Formula & Space group & System & Method & Remark & Result & experiment \\
\hline
KTaO3 & Pm-3m & - & rVV10 & - & shear modulus of a randomly oriented polycrystal 122 GPa; isotropic Young's modulus 301 GPa; orientation-averaged Poisson's ratio 0.237; elastic modulus C11 419 GPa; elastic modulus C12 76.2 GPa; elastic modulus C13 76.2 GPa & shear modulus = 124 GPa, Young's modulus = 316 GPa, Poisson's ratio = 0.27, C11 = 434.4 GPa (cubic perovskite, single crystal, Brillouin scattering), C12 = 102.7 GPa (cubic perovskite, single crystal, Brillouin scattering) \\
SrPdO(AsO4) & C2/c, monoclinic & - & r²SCAN & - & 2p orbital population per O atom (occupied states) 5.0; occupied O 2p band center relative to the valence band maximum -2.98 eV & - \\
Zr3In2Ga & P4/mmm, tetragonal & - & LDA & - & DOS within ~0.2 eV of E_F 0.716 states/eV per atom & - \\
CuNb2O6 & P-1 & - & r²SCAN & - & root-mean-square displacement of Cu along one axis at 0 K 0.044 angstrom; root-mean-square displacement of Nb along one axis at 0 K 0.032 angstrom; root-mean-square displacement of O along one axis at 0 K 0.057 angstrom & - \\
CrVO3 & R3c, rhombohedral & - & r2SCAN+U & - & effective mass of holes in the a–b plane 6.2 mₑ; m*_h,∥c 7.9 mₑ & - \\
CoRu3 & P-6m2, hexagonal & - & r2SCAN with spin–orbit coupling & - & cobalt orbital moment m_orb for S ∥ c 0.089 Bohr magnetons; μ_orb of Co (spins ∥ a) 0.079 Bohr magnetons & - \\
C16H20Fe4MoN4O20 & I-42m, tetragonal & - & r2SCAN+rVV10 & - & E_above_hull 147 meV/atom; cohesive energy E_c 5.00 eV atom⁻¹; mass density 2.32 g/cm^3 & - \\
Sc4ZrN4 & I4/m, tetragonal & Bi_Sc defect, site fraction 1/16 & r²SCAN & - & lattice parameter a 7.259 angstrom; unit-cell edge length c 4.533 angstrom; average nearest-neighbor distance at the 5-coordinate dopant site 2.506 angstrom; atomic volume change ΔΩ/Ω_0 2.590 % & - \\
calcite-type iron(III) borate & - & - & r2SCANh & - & lattice parameter a 4.614 angstrom; unit-cell edge length c 14.466 angstrom & a = 4.628, c = 14.488 Å (calcite type, 298 K, X-ray powder diffraction) \\
NaCa2Si3O8(OH) & P-1, triclinic & Mg_Na defect & r2SCAN with HSE06 band edges & further charges may be stable & (+1/-1) charge transition level above the VBM 6.11 eV; (+1/-1) charge transition level below the CBM 0.65 eV & - \\
FePtCl6 & C2/c & - & r2SCAN+U+rVV10 & - & E_above_hull 0.0 meV/atom; mass density 4.17 g/cm^3; SOC-corrected formation energy -0.866 eV atom⁻¹ & - \\
BaAu3GaS4 & P21/c, monoclinic & - & r²SCAN & - & atomic volume 25.7 Å³ per atom & - \\
Mn3CoNi2 & P4/mmm, tetragonal & - & PBEsol & - & atomic volume 11.6 Å³ per atom & - \\
Ca2MgIr2In3 & Cm & - & r²SCAN & metallic, and in good metals electrons carry most of the heat & bulk/shear modulus ratio 2.17; longitudinal sound velocity 3.77 km/s; transverse wave speed c_T 2.02 km/s; average speed of sound 2.25 km/s; Debye temperature θ_D 238 K; minimum lattice thermal conductivity κ_min 0.55 W/m-K & - \\
AgB3O5 & Pna21 & - & r²SCAN & - & m_e* 0.72 mₑ & - \\
VCrPt4 & Pmmn & - & PBEsol & - & bulk elastic modulus 260 GPa & - \\